r²SCAN+rVV10 run on ordered GeSe1.5S0.5 [Cm] finished: vibrational entropy (50 K) = 21.0 J/(mol K), vibrational entropy (100 K) = 46.2 J/(mol K), vibrational entropy (200 K) = 84.6 J/(mol K), vibrational entropy (298 K) = 111.0 J/(mol K), vibrational entropy (600 K) = 161.1 J/(mol K), vibrational entropy (1000 K) = 198.9 J/(mol K)
DFT-r2SCAN run on Ni3Si [Pm-3m] finished: vibrational entropy (50 K) = 4.4 J/(mol K), vibrational entropy (100 K) = 22.8 J/(mol K), vibrational entropy (200 K) = 66.0 J/(mol K), vibrational entropy (298 K) = 100.0 J/(mol K), vibrational entropy (600 K) = 165.6 J/(mol K), vibrational entropy (1000 K) = 215.6 J/(mol K)
r²SCAN+rVV10 run on ordered Cs0.5K0.5CaSb [P4mm] finished: vibrational entropy (50 K) = 28.8 J/(mol K), vibrational entropy (100 K) = 64.2 J/(mol K), vibrational entropy (200 K) = 110.1 J/(mol K), vibrational entropy (298 K) = 138.6 J/(mol K), vibrational entropy (600 K) = 190.2 J/(mol K), vibrational entropy (1000 K) = 228.3 J/(mol K)
DFT-r2SCAN run on ordered BeGe0.5Si0.5N2 [I-4] finished: vibrational entropy (50 K) = 0.4 J/(mol K), vibrational entropy (100 K) = 3.6 J/(mol K), vibrational entropy (200 K) = 17.2 J/(mol K), vibrational entropy (298 K) = 34.4 J/(mol K), vibrational entropy (600 K) = 83.6 J/(mol K), vibrational entropy (1000 K) = 128.8 J/(mol K)
DFT-r2SCAN run on ZrHf2Ca3N6 [C2/m] finished: vibrational entropy (50 K) = 12 J/(mol K), vibrational entropy (100 K) = 52 J/(mol K), vibrational entropy (200 K) = 148 J/(mol K), vibrational entropy (298 K) = 233 J/(mol K), vibrational entropy (600 K) = 416 J/(mol K), vibrational entropy (1000 K) = 564 J/(mol K)
r²SCAN+rVV10 run on InOBr [Pmmn] finished: vibrational entropy (50 K) = 13.5 J/(mol K), vibrational entropy (100 K) = 34.5 J/(mol K), vibrational entropy (200 K) = 68.4 J/(mol K), vibrational entropy (298 K) = 93.0 J/(mol K), vibrational entropy (600 K) = 141.6 J/(mol K), vibrational entropy (1000 K) = 178.8 J/(mol K)
DFT-r2SCAN run on Ni3Ti-type Pd3Hf finished: vibrational entropy (50 K) = 14.0 J/(mol K), vibrational entropy (100 K) = 51.2 J/(mol K), vibrational entropy (200 K) = 108.8 J/(mol K), vibrational entropy (298 K) = 146.4 J/(mol K), vibrational entropy (600 K) = 214.8 J/(mol K), vibrational entropy (1000 K) = 265.2 J/(mol K)
DFT-r2SCAN run on AlAgSe2 [P3m1] finished: vibrational entropy (50 K) = 34.0 J/(mol K), vibrational entropy (100 K) = 70.4 J/(mol K), vibrational entropy (200 K) = 124.8 J/(mol K), vibrational entropy (298 K) = 161.6 J/(mol K), vibrational entropy (600 K) = 228.8 J/(mol K), vibrational entropy (1000 K) = 279.6 J/(mol K)
DFT-r2SCAN run on CuK6Si2O8 [P-1] finished: vibrational entropy (50 K) = 41 J/(mol K), vibrational entropy (100 K) = 136 J/(mol K), vibrational entropy (200 K) = 301 J/(mol K), vibrational entropy (298 K) = 425 J/(mol K), vibrational entropy (600 K) = 682 J/(mol K), vibrational entropy (1000 K) = 887 J/(mol K)
r²SCAN+rVV10 run on Sr2ZnBiAs [Cmc21] finished: vibrational entropy (50 K) = 37.5 J/(mol K), vibrational entropy (100 K) = 94.0 J/(mol K), vibrational entropy (200 K) = 170.5 J/(mol K), vibrational entropy (298 K) = 218.0 J/(mol K), vibrational entropy (600 K) = 304.0 J/(mol K), vibrational entropy (1000 K) = 367.5 J/(mol K)
DFT-r2SCAN run on BaRh(PO4)2 [C2/m] finished: vibrational entropy (50 K) = 19 J/(mol K), vibrational entropy (100 K) = 60 J/(mol K), vibrational entropy (200 K) = 143 J/(mol K), vibrational entropy (298 K) = 214 J/(mol K), vibrational entropy (600 K) = 377 J/(mol K), vibrational entropy (1000 K) = 517 J/(mol K)
r²SCAN+rVV10 run on SnZnAg2TeS3 [Cm] finished: vibrational entropy (50 K) = 62.4 J/(mol K), vibrational entropy (100 K) = 134.4 J/(mol K), vibrational entropy (200 K) = 240.8 J/(mol K), vibrational entropy (298 K) = 312.8 J/(mol K), vibrational entropy (600 K) = 447.2 J/(mol K), vibrational entropy (1000 K) = 548.0 J/(mol K)
DFT-r2SCAN run on Cu3Ni [Cmmm] finished: vibrational entropy (50 K) = 6.8 J/(mol K), vibrational entropy (100 K) = 32.8 J/(mol K), vibrational entropy (200 K) = 83.2 J/(mol K), vibrational entropy (298 K) = 119.2 J/(mol K), vibrational entropy (600 K) = 186.4 J/(mol K), vibrational entropy (1000 K) = 236.8 J/(mol K)
r²SCAN+rVV10 run on ordered Hg0.5Cd0.5Se [P3m1] finished: vibrational entropy (50 K) = 23.6 J/(mol K), vibrational entropy (100 K) = 45.8 J/(mol K), vibrational entropy (200 K) = 75.8 J/(mol K), vibrational entropy (298 K) = 94.8 J/(mol K), vibrational entropy (600 K) = 129.0 J/(mol K), vibrational entropy (1000 K) = 154.4 J/(mol K)
DFT-r2SCAN run on SiO2 [Cc] finished: vibrational entropy (50 K) = 4.5 J/(mol K), vibrational entropy (100 K) = 12.0 J/(mol K), vibrational entropy (200 K) = 28.8 J/(mol K), vibrational entropy (298 K) = 44.1 J/(mol K), vibrational entropy (600 K) = 81.9 J/(mol K), vibrational entropy (1000 K) = 115.5 J/(mol K) [experimental value: standard entropy = 43.89 J/(mol K) (298.15 K, assessed calorimetric data)]
r²SCAN+rVV10 run on ordered Rb0.5Na0.5PbAs [P3m1] finished: vibrational entropy (50 K) = 32.1 J/(mol K), vibrational entropy (100 K) = 66.9 J/(mol K), vibrational entropy (200 K) = 113.1 J/(mol K), vibrational entropy (298 K) = 141.6 J/(mol K), vibrational entropy (600 K) = 193.2 J/(mol K), vibrational entropy (1000 K) = 231.3 J/(mol K)
r²SCAN+rVV10 run on Cs2Pd3Se4 [Fmmm] finished: vibrational entropy (50 K) = 70.2 J/(mol K), vibrational entropy (100 K) = 163.8 J/(mol K), vibrational entropy (200 K) = 294.3 J/(mol K), vibrational entropy (298 K) = 378.9 J/(mol K), vibrational entropy (600 K) = 531.9 J/(mol K), vibrational entropy (1000 K) = 646.2 J/(mol K)
DFT-r2SCAN run on Ti3Mg2O8 [C2/m] finished: vibrational entropy (50 K) = 10 J/(mol K), vibrational entropy (100 K) = 42 J/(mol K), vibrational entropy (200 K) = 131 J/(mol K), vibrational entropy (298 K) = 216 J/(mol K), vibrational entropy (600 K) = 407 J/(mol K), vibrational entropy (1000 K) = 563 J/(mol K)
r²SCAN+rVV10 run on WSeS [P-6m2] finished: vibrational entropy (50 K) = 6.0 J/(mol K), vibrational entropy (100 K) = 21.6 J/(mol K), vibrational entropy (200 K) = 54.0 J/(mol K), vibrational entropy (298 K) = 78.9 J/(mol K), vibrational entropy (600 K) = 128.1 J/(mol K), vibrational entropy (1000 K) = 165.6 J/(mol K)
DFT-r2SCAN run on SrK2P2O6 [C2/m] finished: vibrational entropy (50 K) = 24 J/(mol K), vibrational entropy (100 K) = 85 J/(mol K), vibrational entropy (200 K) = 185 J/(mol K), vibrational entropy (298 K) = 260 J/(mol K), vibrational entropy (600 K) = 418 J/(mol K), vibrational entropy (1000 K) = 548 J/(mol K)
r²SCAN+U run on HfNi2GeO6 [R3] finished: vibrational entropy (50 K) = 7 J/(mol K), vibrational entropy (100 K) = 35 J/(mol K), vibrational entropy (200 K) = 107 J/(mol K), vibrational entropy (298 K) = 174 J/(mol K), vibrational entropy (600 K) = 323 J/(mol K), vibrational entropy (1000 K) = 444 J/(mol K)
DFT-r2SCAN run on Cu2InAlSeS3 [P1] finished: vibrational entropy (50 K) = 32.0 J/(mol K), vibrational entropy (100 K) = 88.8 J/(mol K), vibrational entropy (200 K) = 184.0 J/(mol K), vibrational entropy (298 K) = 252.8 J/(mol K), vibrational entropy (600 K) = 384.8 J/(mol K), vibrational entropy (1000 K) = 484.8 J/(mol K)
DFT-r2SCAN run on In2TeO6 [P321] finished: vibrational entropy (50 K) = 9.9 J/(mol K), vibrational entropy (100 K) = 40.5 J/(mol K), vibrational entropy (200 K) = 108.0 J/(mol K), vibrational entropy (298 K) = 167.4 J/(mol K), vibrational entropy (600 K) = 300.6 J/(mol K), vibrational entropy (1000 K) = 408.6 J/(mol K)
DFT-r2SCAN run on CsAsF4 [P21] finished: vibrational entropy (50 K) = 45.0 J/(mol K), vibrational entropy (100 K) = 94.2 J/(mol K), vibrational entropy (200 K) = 164.4 J/(mol K), vibrational entropy (298 K) = 213.6 J/(mol K), vibrational entropy (600 K) = 310.2 J/(mol K), vibrational entropy (1000 K) = 385.2 J/(mol K)
DFT-r2SCAN run on CdZnS2 [I-42d] finished: vibrational entropy (50 K) = 18.4 J/(mol K), vibrational entropy (100 K) = 47.2 J/(mol K), vibrational entropy (200 K) = 96.0 J/(mol K), vibrational entropy (298 K) = 130.8 J/(mol K), vibrational entropy (600 K) = 197.6 J/(mol K), vibrational entropy (1000 K) = 247.6 J/(mol K)
DFT-r2SCAN run on TaTi5C6 [C2/m] finished: vibrational entropy (50 K) = 4 J/(mol K), vibrational entropy (100 K) = 25 J/(mol K), vibrational entropy (200 K) = 92 J/(mol K), vibrational entropy (298 K) = 164 J/(mol K), vibrational entropy (600 K) = 334 J/(mol K), vibrational entropy (1000 K) = 476 J/(mol K)
r²SCAN+rVV10 run on CuAg2PTe4 [I-4] finished: vibrational entropy (50 K) = 79.2 J/(mol K), vibrational entropy (100 K) = 164.8 J/(mol K), vibrational entropy (200 K) = 281.6 J/(mol K), vibrational entropy (298 K) = 356.8 J/(mol K), vibrational entropy (600 K) = 492.8 J/(mol K), vibrational entropy (1000 K) = 594.4 J/(mol K)
DFT-r2SCAN run on Zn4B6O12S [I-43m] finished: vibrational entropy (50 K) = 12 J/(mol K), vibrational entropy (100 K) = 58 J/(mol K), vibrational entropy (200 K) = 172 J/(mol K), vibrational entropy (298 K) = 283 J/(mol K), vibrational entropy (600 K) = 568 J/(mol K), vibrational entropy (1000 K) = 828 J/(mol K)
r²SCAN+rVV10 run on KPb2C2O6F [P63/mmc] finished: vibrational entropy (50 K) = 44 J/(mol K), vibrational entropy (100 K) = 118 J/(mol K), vibrational entropy (200 K) = 232 J/(mol K), vibrational entropy (298 K) = 311 J/(mol K), vibrational entropy (600 K) = 476 J/(mol K), vibrational entropy (1000 K) = 614 J/(mol K)
r²SCAN+U run on double perovskite RuNiY2O6 finished: vibrational entropy (50 K) = 9 J/(mol K), vibrational entropy (100 K) = 43 J/(mol K), vibrational entropy (200 K) = 123 J/(mol K), vibrational entropy (298 K) = 194 J/(mol K), vibrational entropy (600 K) = 346 J/(mol K), vibrational entropy (1000 K) = 468 J/(mol K)
r²SCAN+rVV10 run on CrPS4 [C2/m] finished: vibrational entropy (50 K) = 10.2 J/(mol K), vibrational entropy (100 K) = 37.2 J/(mol K), vibrational entropy (200 K) = 94.8 J/(mol K), vibrational entropy (298 K) = 141.0 J/(mol K), vibrational entropy (600 K) = 235.8 J/(mol K), vibrational entropy (1000 K) = 310.2 J/(mol K)
DFT-r2SCAN run on L12 TaIr3 [Pm-3m] finished: vibrational entropy (50 K) = 10.4 J/(mol K), vibrational entropy (100 K) = 45.2 J/(mol K), vibrational entropy (200 K) = 102.0 J/(mol K), vibrational entropy (298 K) = 139.2 J/(mol K), vibrational entropy (600 K) = 207.2 J/(mol K), vibrational entropy (1000 K) = 258.0 J/(mol K)